Crystal & Symmetry & Functional & Calculated electronic band gap E$_g$ with SOC included [eV] & lab value \\
\hline
Y$_5$AuGa$_4$ & P4/mmm & r²SCAN & 0.00 & - \\
uranium diantimonide & P4/nmm & r2SCAN+rVV10 & 0.00 & band gap 0 eV (a metal, no gap) \\
Ta$_2$VSn & Ama2 & r²SCAN & 0.00 & - \\
Cs$_2$HgF & C2/m & r2SCAN+rVV10 & 0.00 & - \\